First-principles data

1. ordered Cu2Hg0.6Zn0.4SnS4 [C2]: DFT (r2SCAN) electron effective mass m* 0.07 m₀
2. Zr2CSb [R-3m]: DFT (r2SCAN) ħω_p (intraband, unscreened) 4.83 eV, minimum principal-axis bare plasma energy ħω_p,min 3.14 eV, first (lowest) plasmon energy 18.03 eV, percentage of solar radiation absorbed by an opaque slab 43 %, visible transmittance T_vis at a film thickness of 10 nm 29 %, width of the hyperbolic region 0.00 eV
3. CaNiPt3O8 [R-3m], at T = 600 K: r2SCAN+U lattice thermal conductivity κL 9.9 W/(m K), lattice thermal conductivity κ_pure of isotopically pure material 10 W/(m K), lattice thermal conductivity κL for 100 nm grains 6.4 W/(m K), thermal diffusivity of the lattice 3.6 mm²/s, isochoric heat capacity Cv 2.77 MJ/(m³ K), heat-capacity-weighted mean anharmonic linewidth relative to frequency (%) 2.3
4. Sr3SnS4 [I-43m]: DFT (r2SCAN) atomic volume 27.5 Å3/atom
5. a-SiO1.71N0.19/Ge gate stack: dielectric-dependent PBE0 (remark: a learned potential made the glass; this method failed its lab check) theoretical electronic band gap of the insulating layer 8.546 eV
6. YbCo2Si2 [I4/mmm]: DFT (r2SCAN) (remark: metallic, and in good metals electrons carry most of the heat) bulk/shear modulus ratio 1.37, compressional wave velocity 5.87 km/s, transverse speed of sound 3.57 km/s, average acoustic velocity 3.94 km/s, θ_Debye 484 K, κph,min 1.2 W/(m K)
7. Zr2Sn3S4Se6 [P3m1]: r2SCAN+D3(BJ) (remark: without LO-TO splitting) highest Γ-point phonon frequency 332 cm⁻¹
8. Sc6In2N [Fm-3m]: DFT (r2SCAN) minimum Sc–N interatomic distance 2.21 Å, minimum Sc–In interatomic distance 3.18 Å
9. Au2BiSb [Pmmn]: r2SCAN+rVV10 mean net atomic charge of Au from Bader analysis -0.50 e, mean net atomic charge of Bi from Bader analysis 0.52 e, mean net atomic charge of Sb from Bader analysis 0.48 e
10. Zr2CoNi3Si4 [P-4m2]: DFT (r2SCAN) formation energy -0.81 eV per atom
11. tetragonal WO3 [P4/ncc], O vacancy, site 4c at 0.25 0.25 0.5: r2SCAN with HSE06 band edges (remark: further charges may be stable; The perfect crystal gains by a distortion that a defect or a carrier set off in the larger supercell, so it is probably unstable at 0 K, and these numbers are for the undistorted form) (+2/+1) double donor level above the valence band 2.35 eV, (+2/+1) double donor level below the conduction band 0.00 eV, (+1/0) donor level above the valence band 2.35 eV, (+1/0) donor level below the conduction band 0.00 eV
12. Ag2InGaTe4 [I-4], holes: r2SCAN with spin–orbit coupling (remark: The undoped crystal's own electrons and holes change the coefficient by 10 μV/K or more up to 10¹⁸ per cm³ at 600 K and up to 10¹⁹ at 900 K, and the second set's often at heavier doping and lower temperature too. Those values hang on the gap, and on giving electrons and holes the same relaxation time. r2SCAN usually makes a gap too narrow. HSE06 gives these bands a gap of 0.93 eV) Seebeck coefficient α for a doping density of 1e+18/cm³ at 600 K 529 μV K⁻¹, Seebeck coefficient α for a doping density of 1e+19/cm³ at 600 K 350 μV K⁻¹, Seebeck coefficient α for a doping density of 1e+20/cm³ at 600 K 176 μV K⁻¹, Seebeck coefficient α for a doping density of 1e+21/cm³ at 600 K 64 μV K⁻¹
13. CdZnTe2 [Pmc21]: DFT-PBEsol atomic volume 30.9 Å3/atom
14. Sc2TlP [R-3m]: DFT (r2SCAN) N_3d(EF) of Sc in states/(eV·Sc atom) 0.74, N_6s(EF) of Tl in states/(eV·Tl atom) 0.025, N_6p(EF) of Tl in states/(eV·Tl atom) 0.45, N_3p(EF) of P in states/(eV·P atom) 0.045
15. Y2Cu3InGa4 [P-4m2]: DFT (r2SCAN) Y 4d orbital occupancy per atom 2.1, DOS-weighted average of E − EF over occupied Y 4d states -2.30 eV, Cu 3d orbital occupancy per atom 9.7, DOS-weighted average of E − EF over occupied Cu 3d states -3.45 eV, In 5s orbital occupancy per atom 0.9, DOS-weighted average of E − EF over occupied In 5s states -6.75 eV
16. ordered LiTa0.25Nb0.75O3 [R3], tantalum monovacancy (V_Ta): hybrid DFT (HSE06) (0/-5) transition level above the valence band 2.47 eV, (0/-5) transition level below the conduction band 2.65 eV
17. PSe [P2_1/c], at T = 300 K: r2SCAN+rVV10 50% quantile of the κL-weighted phonon frequency distribution for a 100 nm grain size 33 cm⁻¹, 90% quantile of the κL-weighted phonon frequency distribution for a 100 nm grain size 132 cm⁻¹
18. Y2Zn2Al, (100) film, about 10 Å thick (on the ordered crystal's own axes): hybrid DFT (HSE06) electron work function 2.98 eV
19. Ba5Ta4O15 [P-3m1], potassium atom occupying a barium lattice site (K_Ba), site at 0 0 0, multiplicity 1, Wyckoff letter a: r2SCAN with HSE06 band edges (remark: further charges may be stable) no-phonon line energy for electron trapping by the defect in charge state 0 3.69 eV, Franck-Condon shift dFC for capture of an electron by a center of charge 0 1.32 eV, average phonon energy ⟨ħω⟩ for electron trapping at a defect of charge 0 48 meV, Huang–Rhys factor (lower bound) for electron capture in the 0 charge state 27.5, classical ΔEb for nonradiative electron capture at charge 0 1.07 eV, free-to-bound emission peak (radiative electron capture, initial q = 0) 2.37 eV
20. Ca2Rh2GaSn3 [Cm]: DFT (r2SCAN) ρλ figure of merit along the worst transport axis 22.4 ×10⁻¹⁶ Ω m²
21. HgSnSe [P3m1]: PBEsol+D3(BJ) (remark: doubtful: it includes the strain energy of another functional's geometry) formation energy -0.23 eV per atom
22. Ge3Se4 [R-3m]: r2SCAN+rVV10 bulk modulus B 44 GPa
23. Ti4P3S [P-6m2]: DFT-PBEsol net magnetic moment μ 0.00 Bohr magnetons per atom
24. BaCePt2As2 [P-3m1]: hybrid DFT (HSE06) theoretical band gap 0.00 eV
25. Ba3BN3 [P4/mmm]: r2SCAN0 theoretical lowest direct bandgap 2.230 eV
26. AgGaGeO4(110) surface [I-4], terminated by O over AgGa, from the bulk band edges: DFT (r2SCAN) surface IP 7.04 eV
27. ZnPS3 [C2/m]: r2SCAN+D3(BJ) (remark: without LO-TO splitting) highest Γ-point phonon frequency 569 cm⁻¹; vs lab value: highest zone-centre phonon = 577.5 cm⁻¹ (293 K, Raman)
28. Mg2Pt5Cu [I4/mmm]: DFT (r2SCAN) wavelength of the reflectance dip 630 nm, reflectance at the dip 60 %
29. CeUCl6 [P-6]: r2SCAN+U shifted to the HSE06 gap long-wavelength limit of the optical refractive index n∞ 1.87, high-frequency dielectric constant 3.49, refractive index at a wavelength of 589 nm 1.91, long-wavelength birefringence 0.051, birefringence at a wavelength of 589 nm 0.061, optical absorption edge at 1 μm⁻¹ (direct transitions only) 2.64 eV
30. Fm-3m PtSn2(111) on P-31m Ta2N(0001): r2SCAN+rVV10 W_sep 2.74 J m-2, minimum atom–atom distance between film and substrate 2.65 Å, contact potential difference Φ(PtSn2) − Φ(Ta2N) -0.61 eV
31. Nb3Ru5B2 [P4/mbm]: DFT (r2SCAN) Eliashberg coupling constant λ 0.51, relative contribution of the three lowest phonon branches to λ 53 %, Tc 1.2 K, anisotropic superconducting transition temperature 5.6 K, Tc (McMillan) 1.3 K, critical temperature Tc estimated with the Allen–Dynes equation 1.3 K
32. Zr2OsSi2 [P4/mbm]: DFT (r2SCAN) density of states at the Fermi level 0.30 per eV per atom